C20H8S2 in P21/c, at 4 GPa / PET-MAD-S 1.6+D3(BJ) (machine-learned potential) / volume: 8.9 Å³/atom [experiment: C20H8S2 (P21/c) at ambient pressure: volume = 10.75 Å³/atom (173 K, diffraction)]
In2PAs in P3m1 / PET-OMat-S (machine-learned potential) (remark: without LO-TO splitting) / highest zone-center phonon: 304 cm-1